1. BaTiV2O8 (P-3m1), on the lattice of BaHfV2O8: DSH calculated direct gap E$_g$,dir 5.154 eV
2. W$_2$Al$_5$ (100) surface (P4/mbm), film 13.7 angstroms in thickness: hybrid DFT (HSE06) E$_{vac}$ − E$_F$ 4.65 eV
3. AgSnNb$_2$S$_4$ (P-3m1): DFT (r2SCAN) CIELAB lightness L* 65, color coordinate a* 6, CIELAB b* (+ yellow, − blue) -3, C* 7
4. amorphous SiAlON (35 at.% Si, 5.2 at.% Al, 23.3 at.% O and 36.4 at.% N): r2SCAN+rVV10 (remark: a learned potential made the glass) harmonic specific heat at 100 K 0.187 kJ/(kg K), harmonic specific heat at 150 K 0.341 kJ/(kg K), harmonic specific heat at 200 K 0.482 kJ/(kg K), harmonic specific heat at 250 K 0.604 kJ/(kg K), harmonic specific heat at room temperature 0.707 kJ/(kg K), harmonic specific heat at 400 K 0.862 kJ/(kg K)
5. PbPdO$_2$ (lead palladium oxide) (Imma), mobile holes (h⁺): r2SCAN + SOC (remark: The undoped crystal's own electrons and holes change the coefficient by 10 μV/K or more up to 10¹⁹ per cm³ at 300 K, up to 10²⁰ at 600 K and up to 10²⁰ at 900 K, and the second set's often at heavier doping and lower temperature too. Those values hang on the overlap, and on giving electrons and holes the same relaxation time. r2SCAN can close a real gap. HSE06 gives these bands a gap of 0.94 eV) max. power factor/τ (T = 300 K) 2.2 ×10¹⁰ W/(m K² s), max. power factor/τ (T = 600 K) 8.0 ×10¹⁰ W/(m K² s), max. power factor/τ (T = 900 K) 19 ×10¹⁰ W/(m K² s)
6. Mg$_3$Co$_2$Ga$_7$ (010) surface (C2/c): RPBE (remark: on (010), next to Co, Ga and Mg) ΔE‡(N$_2$* dissociation, RPBE) 2.22 eV, RPBE activation energy for N$_2$ dissociation from the gas phase 2.11 eV, RPBE energy of N$_2$ fragments coadsorbed on neighboring sites 1.03 eV, DFT-RPBE transition state energy for dissociative chemisorption of N$_2$ 2.11 eV
7. KYS$_2$ (P6$_3$/mmc): DFT (r2SCAN) volume 25.9 Å^3/atom [expt.: KYS2 (R-3m): volume = 25.54 Å³/atom (293 K, diffraction)]
8. LaTaO$_3$(TeO$_3$) (P-1): DFT (r2SCAN) enthalpy of formation -2.72 eV atom⁻¹
9. TiNb(PO$_4$)$_3$ (niobium titanium phosphate) (R3c): DFT (r2SCAN) band gap pressure coefficient 23.8 meV/GPa, calculated dE_g/d ln V -1.81 eV, bulk modulus of elasticity 75.8 GPa
10. ordered Mg$_{0.5}$Hg$_{0.5}$S (P-4m2): DFT (PBEsol) (remark: doubtful) mean high-frequency relative permittivity 6.539, static refractive index n(0) averaged over directions 2.557
11. Ba$_2$Si$_3$O$_8$ (dibarium trisilicate) (P2$_1$/c), K$_{Ba}$, Wyckoff 4e, fractional coordinates (0.08, 0.23, 0.11), defect formation energy minimized over allowed chemical potentials: r2SCAN with HSE06 band edges (remark: further charges may be stable) defect formation energy E^f for a mid-gap Fermi level -0.11 eV
12. La5As4S (Immm): r2SCAN+rVV10 La 5d contribution to N(E$_F$) in states per eV per La atom 0.35, La 4f contribution to N(E$_F$) in states per eV per La atom 0.047, As 4s contribution to N(E$_F$) in states per eV per As atom 0.001, As 4p contribution to N(E$_F$) in states per eV per As atom 0.064, S 3p contribution to N(E$_F$) in states per eV per S atom 0.028